Simulation summary

Task: estimate the PBEsol result for dimanganese boride (space group Fddd, #70) (under biaxial strain of -1.5% in the (100) plane).
Answer: V/N 8.3 Å^3/atom
In experiments on unstrained Mn2B (I4/mcm), the volume is 9.29 Å³/atom (diffraction).

Q: What does r2SCAN give for Ni2W(CN)8 (space group I4/mcm, No. 140)?
A: The ΔE<sub>hull</sub> is 420 meV atom⁻¹, the atomisation energy per atom is 5.79 eV per atom, the volumetric mass density is 2.27 g cm⁻³ and the ΔH<sub>f</sub> (incl. SOC) is 0.344 eV per atom.

Q: What does r²SCAN + SOC give for electrons as charge carriers in double perovskite Ca<sub>2</sub>ScSbO<sub>6</sub>?
A: The Seebeck coefficient at 900 K and a carrier concentration of 1e+18 cm⁻³ is -688 μV/K, the Seebeck coefficient at 900 K and a carrier concentration of 1e+19 cm⁻³ is -491 μV/K, the Seebeck coefficient at 900 K and a carrier concentration of 1e+20 cm⁻³ is -299 μV/K and the Seebeck coefficient at 900 K and a carrier concentration of 1e+21 cm⁻³ is -133 μV/K.

Q: What does HSE06 give for Al<sub>2</sub>TaC<sub>2</sub> (space group Immm, #71) (external pressure of 3 GPa)?
A: The computed band gap is 0.00 eV.

Q: What does r²SCAN+rVV10 with HSE06 band edges give for Im-3m Fe(110) on F-43m AlAs(110) (remark: this method failed a lab check: a barrier's change between two metals on one substrate)?
A: The Φ<sub>Bn</sub> is 0.690 eV and the Φ<sub>Bp</sub> is 1.29 eV.

Q: What does r2SCAN give for AuCu<sub>5</sub> (space group P-62m, #189) (at the lattice parameters of AuZn<sub>5</sub>)?
A: The lowest zone-center optical phonon frequency (negative if imaginary) is 69.44 1/cm.

Task: estimate the r²SCAN+rVV10 result for (NO2)BF4 (space group P21/c).
Answer: energy separation between the two highest valence bands 0.00 eV

Q: What does HSE06 give for ZnInGeN<sub>3</sub> (space group Cc, #9)?
A: The V/N is 12.6 Å^3/atom.

Task: estimate the r2SCAN result for Ca<sub>2</sub>C<sub>3</sub> (space group Pnnm, #58).
Answer: conduction-band effective mass 0.71 m_e

Task: estimate the r²SCAN+rVV10 result for CaIn<sub>2</sub>SnBi<sub>2</sub> (space group Pmc2<sub>1</sub>, #26).
Answer: unscreened Drude plasma energy 3.39 eV, minimum unscreened ħω_p over polarizations 2.59 eV, lowest plasmon excitation energy 11.37 eV, LSPR quality factor −ε′/ε″ (λ = 633 nm) 0.37, percentage of solar radiation absorbed by an opaque slab 32 % and T<sub>vis</sub> of a 10 nm film 16 %

Q: What does HSE06 give for As<sub>2</sub>Se<sub>2</sub>S (space group C2/m, #12)?
A: The computed band gap is 1.20 eV.
Measurements on As2Se2S (amorphous) find an optical gap of 1.94 eV.

Task: estimate the LDA+SOC result for Fr<sub>4</sub>SeS<sub>5</sub> (space group Cm, #8) (remark: doubtful: it includes the strain energy of another functional's geometry).
Answer: heat of formation -0.86 eV per atom

Task: estimate the PBEsol result for CaCoPtO<sub>6</sub> (space group P312, #149) (remark: without LO-TO splitting).
Answer: maximum zone-center phonon frequency (no LO-TO splitting) 653 1/cm

Task: estimate the r²SCAN+rVV10 result for calcium arsenide (space group P-3m1, #164).
Answer: magnetization M 0.00 μB per atom

Task: estimate the HSE06+BSE result for scandium tantalate (space group I-4m2, #119).
Answer: binding energy of the lowest Q = 0 exciton 0.521 eV, energy of the first bright exciton 4.047 eV and refractive index at λ = 589 nm from the Bethe–Salpeter equation 2.253

Task: estimate the HSE06 result for the (100) surface of Ca2BN2H (space group Pnma) (ending in Ca over H, from the bulk band edges).
Answer: CBM depth below vacuum -0.26 eV

Task: estimate the r2SCAN result for Mg3TeO6 (space group R3) (at 600 K).
Answer: frequency at 50% cumulative lattice thermal conductivity for 100 nm grains 104 1/cm and frequency at 90% cumulative lattice thermal conductivity for 100 nm grains 274 1/cm

Task: estimate the HSE06 + SOC result for Hf<sub>3</sub>Pd<sub>4</sub>As<sub>4</sub> (space group Pm, #6).
Answer: undoped electrical conductivity over relaxation time along the third principal axis at 300 K 9.9 ×10¹⁸ per Ω m s, undoped electrical conductivity over relaxation time along the third principal axis at 600 K 11 ×10¹⁸ per Ω m s and undoped electrical conductivity over relaxation time along the third principal axis at 900 K 12 ×10¹⁸ per Ω m s

Q: What does r²SCAN with HSE06 band edges give for Ag vacancy in AgGeSbO5 (space group C2/c) (remark: further charges may be stable)?
A: The unpaired electron number in the q = 0 state is 1 and the unpaired electron number in the q = -1 state is 0.00.

Task: estimate the r²SCAN+U result for Fr<sub>2</sub>LiMnO<sub>4</sub> (space group Cmc2<sub>1</sub>, #36).
Answer: mean-field critical temperature 1.4 K, T<sub>CW</sub> -0.50 K, spin wave (SW) bandwidth W<sub>SW</sub> 0.60 meV, maximum magnon velocity 0.30 km/s and lowest magnon propagation speed 0.02 km/s

Q: What does r2SCAN give for Sc<sub>2</sub>Ru<sub>4</sub>Al<sub>3</sub> (space group P-3m1, #164)?
A: The volume-normalized absorption cross section of a small nanosphere in water (400–700 nm) is 13 μm²/μm³ and the volume-normalized absorption cross section of a small nanosphere in water (700–1350 nm) is 3.5 μm²/μm³.

Task: estimate the Boltzmann equation in r²SCAN, with As's mass set to 31 result for Mg2GaAsN4 (space group Pmn21) (temperature: 300, grain: 20, mass of: As, mass: 31.0).
Answer: κ<sub>l</sub>,avg (300 K, BTE, r2SCAN, mass of one element modified) 50.73 W/(m K), largest eigenvalue of κ<sub>lat</sub> (r2SCAN, phonon BTE, T = 300 K, one element's mass altered) 56.78 W/(m K), lattice thermal conductivity along the least conductive direction at 300 K (BTE, r2SCAN, one element's atomic mass modified) 39.18 W/(m K), r2SCAN-BTE phonon thermal conductivity anisotropy factor (highest/lowest direction) at 300 K after changing the atomic mass of one element 1.45, r2SCAN BTE isotope-pure κ<sub>ph</sub> at T = 300 K, averaged over directions, with one element assigned a different mass 52.99 W/(m K) and mean fractional linewidth ⟨Γ/ω⟩ at T = 300 K from the phonon BTE (r2SCAN, one element assigned a different mass) 0.46 %

Task: estimate the r²SCAN+rVV10 with HSE06 band edges result for I-42d MgGeP2(110) on P-6m2 GaSe(0001).
Answer: valence band discontinuity ΔE<sub>v</sub> (positive if higher in MgGeP<sub>2</sub>) -0.20 eV and conduction band discontinuity ΔE<sub>c</sub> (positive if higher in MgGeP<sub>2</sub>) 0.11 eV

Q: What does an independent-particle absorption spectrum (r²SCAN+U, shifted to HSE06's gap) give for LiCa6Co(SeO3)8 (space group I-4) (gap: HSE06, wavelength: 589, thickness: 500)?
A: The computed absorption onset relative to the band gap is 0.28 eV, the refractive index at 589 nm is 1.81 and the birefringence at 589 nm is 0.051.

Q: What does r²SCAN+rVV10 give for C<sub>6</sub>H<sub>13</sub>NO<sub>4</sub> (space group P2/c, #13)?
A: The electron effective mass m<sub>e</sub>* along the b direction is 1.6 m_e, the effective mass of electrons at an angle of 26° to the normal of the (100) plane is 3.5 m_e and the electron m* at 6° relative to [10−1] is 6.5 m_e.

Q: What does r2SCAN give for the Mössbauer signal from 99Ru nuclei in Ta<sub>5</sub>Ru<sub>6</sub>Sb (space group Immm, #71)?
A: The site-averaged isomer shift δ<sub>IS</sub> (rel. to Ru metal) is -0.14 mm/s.

Task: estimate the r2SCAN result for Pt<sub>2</sub>AgZn (space group R-3m, #166).
Answer: bulk modulus B<sub>0</sub> 179 GPa

Q: What does r²SCAN+U+rVV10 give for TlNiAsBr<sub>6</sub> (space group P312, #149)?
A: The abs(m<sub>spin</sub>) on Ni (SOC) is 1.63 μB.

Task: estimate the PBEsol result for Ac4Cu2Ag2O4SeS3 (space group Fmm2).
Answer: hole effective mass m<sub>h</sub>* harmonically averaged over directions 0.593 m_e and energy relative to the composition-weighted average of Ac<sub>4</sub>Cu<sub>4</sub>O<sub>4</sub>SeS<sub>3</sub> and Ac<sub>4</sub>Ag<sub>4</sub>O<sub>4</sub>SeS<sub>3</sub> in their I4mm forms 22.27 meV atom⁻¹

Q: What does r²SCAN+rVV10 give for WTe2 (space group P-6m2) (at 300 K)?
A: The phononic part of the thermal conductivity is 20 W/(m K), the isotopically pure κ<sub>ph</sub> is 20 W/(m K), the phonon thermal conductivity κ<sub>ph</sub> in grains of size 100 nm is 8.3 W/(m K), the phonon thermal diffusivity is 13 mm²/s, the constant-volume heat capacity is 1.51 MJ/(m³ K) and the heat-capacity-weighted phonon–phonon linewidth in per cent of frequency is 0.36.

Task: estimate the HSE06 result for trigonal selenium (space group P3<sub>1</sub>21, #152).
Answer: computed band gap 1.57 eV
Measurements on it find a band gap of 1.8 eV (298 K).

Q: What does r2SCAN give for NaAg<sub>3</sub>O<sub>2</sub> (space group Ibam, #72)?
A: The heat of formation is -0.57 eV per atom.